Computed values

Ca2SiSe4 in Pnma; an estimate of Ce³⁺'s light (PBEsol ΔSCF and a learned potential's force constants, scaled to measurement); predicted energy of the 5d–4f luminescence of Ce³⁺ 2.36 eV
NiEuB3O7 in Cmme, #67; r2SCAN+U; site-projected magnetic moment of Eu 6.21 Bohr magnetons; site-projected magnetic moment of Ni 1.58 Bohr magnetons
ZrCaCsF7 in Cmcm, #63; r2SCAN+SOC; SOC-induced valence-band spin splitting 0.00 meV; linear-in-k valence-band spin-splitting parameter 0.00 eV Å; spin splitting of the conduction band 0.00 meV; conduction-band spin-splitting coefficient α 0.00 eV Å
AuBaAs2 in Cmcm, #63; r2SCAN+rVV10; DOS at the Fermi level (SOC included) 0.36 per eV per atom
R-3m Sb(0001) on Fm-3m Ag(111); r2SCAN+rVV10; work of separation (WoS) 1.03 J m⁻²; shortest interfacial contact distance 2.70 Å; ΔΦ (film relative to the substrate) -0.251 eV
CdZnP4 in C2; HSEsol, of the electrons alone, at long wavelengths; birefringence 0.098; refractive index 2.870
InCrAg2O4 in C2/m, #12; DFT-PBEsol (remark: not the ground state); magnetic moment 0.0 μB per atom
VTe2 in C2/m, #12, double counting: fixed, kelvin: 600; PBEsol+DMFT at 600 K with a fixed double counting; share of the density of states projected onto magnetic ions at the poorer gap edge in dynamical mean-field theory (0 if there is no gap or a wide band sets it) 0.00 %
Al3Co5 in Cmmm, #65; DFT-r2SCAN; bandwidth of hyperbolic dispersion 0.00 eV; mean imaginary dielectric constant ε₂ due to interband transitions at wavelengths of 800 to 2500 nm 26
Cu2HgSnTeS3 in Cm, electrons; r2SCAN+SOC (remark: The undoped crystal's own electrons and holes change the coefficient by 10 μV/K or more up to 10¹⁸ per cm³ at 300 K, up to 10¹⁹ at 600 K and up to 10²⁰ at 900 K, and the second set's often at heavier doping and lower temperature too. Those values hang on the gap, and on giving electrons and holes the same relaxation time. r2SCAN usually makes a gap too narrow. HSE06 gives these bands a gap of 0.51 eV); (S²σ/τ)_max at T = 600 K subject to abs(S) ≥ 100 μV/K 7.3 ×10¹⁰ W/(m K² s); (S²σ/τ)_max at T = 900 K subject to abs(S) ≥ 100 μV/K 16 ×10¹⁰ W/(m K² s)
SnIn4LaS8 in R3m, #160; r2SCAN+rVV10; density of electronic states at εF 0.17 per eV per atom
ErCoC in P42/mmc; PBEsol+DMFT; largest long-lived d-shell local moment in the paramagnetic state 0.590 Bohr magnetons; instantaneous d-shell moment (maximum over sites) 1.528 Bohr magnetons; ratio of the quasiparticle effective mass to the band mass 2.112
monoclinic MoGd2O6, Mo 3d level, reference: molybdenum, in space group 229; DFT-r2SCAN; binding energy relative to the valence band maximum 230.80 eV; shift in binding energy 2.90 eV; initial-state shift 1.31 eV; screening contribution to the core-level shift 1.59 eV
ordered Hf0.25Ti2.75N4 in Pm, #6; DFT-r2SCAN; electron band mass 1.34 m0
InLaTe in P4/nmm, #129; DFT-PBEsol; mass per unit volume 7.13 g/cm³; energy above the lowest-energy combination of other phases 112 meV/atom; D(EF) 0.74 per eV per atom
Pd3MgSc4 in P4/mmm, #123; DFT-r2SCAN; enthalpy of formation -0.7 eV per atom
SnMg3Te4 in I-42m, #121; r2SCAN+rVV10; mean Bader charge on magnesium atoms 1.60 e; mean Bader charge on tin atoms 0.71 e; mean Bader charge on tellurium atoms -1.38 e
AlZnV6 in Amm2, #38; DFT-r2SCAN; average Bader volume of V 13.4 Å^3; average Bader volume of Zn 16.1 Å^3; average Bader volume of Al 15.2 Å^3
HgAgCs2Br5 in Cmc21, #36; r2SCAN+rVV10; enthalpy of formation -1.2 eV per atom
Al3Fe4Cr in P4/mmm, #123; DFT-r2SCAN; bulk elastic modulus 140 GPa
RhAuS2 in R-3m, #166, temp. 300 K; DFT-r2SCAN; lattice thermal conductivity (κl) along [100] 28 W m-1 K-1; lattice thermal conductivity along [010] 28 W m-1 K-1; lattice thermal conductivity κl in the c direction 29 W m-1 K-1
WMo2 in P-1; DFT-r2SCAN; shear modulus 138 GPa; Young's modulus E 357 GPa; lateral contraction ratio ν 0.29; mass per unit volume 13.2 g/cm³; inverse volume compressibility 288 GPa; universal anisotropy factor AU 0.15
Ni20V3B6 in Fm-3m, #225; DFT-r2SCAN; magnetic moment 0.0 μB per atom
CuMnP2O8 in P21/m, #11; r2SCAN+U (remark: without LO-TO splitting); ω_max(Γ) 1092 cm^-1
KUO3Br in Cmcm; DFT-r2SCAN; enthalpy of formation -2.8 eV per atom
Pt5IrV2 in Amm2, #38; DFT-r2SCAN; V 3d partial density of states at the Fermi level per eV per V atom 1.19; Ir 5d partial density of states at the Fermi level per eV per Ir atom 1.07; Pt 5d partial density of states at the Fermi level per eV per Pt atom 0.79
AuBa2As in Fm-3m, #225; DFT-HSE06; volume per atom 32 Å^3/atom
HfZnGa in P63/mmc; DFT-r2SCAN; Hf 5d partial density of states at the Fermi level per eV per Hf atom 0.70; Zn 3d partial density of states at the Fermi level per eV per Zn atom 0.016; Ga 4s partial density of states at the Fermi level per eV per Ga atom 0.010; Ga 4p partial density of states at the Fermi level per eV per Ga atom 0.12
NiMgLa2 in P4/mmm, #123; DFT-r2SCAN; mean Bader charge on lanthanum atoms 0.93 e; mean Bader charge on magnesium atoms -0.42 e; mean Bader charge on nickel atoms -1.44 e
cubic Fe4N (100)/cubic SrTiO3 (100) interface; r2SCAN+rVV10; shortest interfacial contact distance 1.87 Å; interface dipole -0.240 eV
CdLi2Cl4 in Imma, #74; r2SCAN shifted to the HSE06 gap; optical absorption edge at 1 μm⁻¹ (direct transitions only) 5.51 eV; computed blueshift of the absorption onset from the bandgap 0.36 eV; optical absorption edge at 10 μm⁻¹ (direct transitions only) 6.38 eV; direct absorption coefficient at 589 nm 0.00 per μm; maximum theoretical PV efficiency for a 0.5-micrometer-thick absorber (direct absorption only) 0.0 %
1T-RhTe2 in P-3m1, #164; r2SCAN+D4; spin polarization P of the electric current (P < 0 for minority spin) 0.00 %; rms Fermi velocity 6.95 10⁵ m/s; plasma frequency for light polarized along a 5.74 eV; ωp (E ∥ b) 5.74 eV; intraband plasma frequency for c-axis polarisation 4.27 eV; min. plasma freq. over all directions 4.27 eV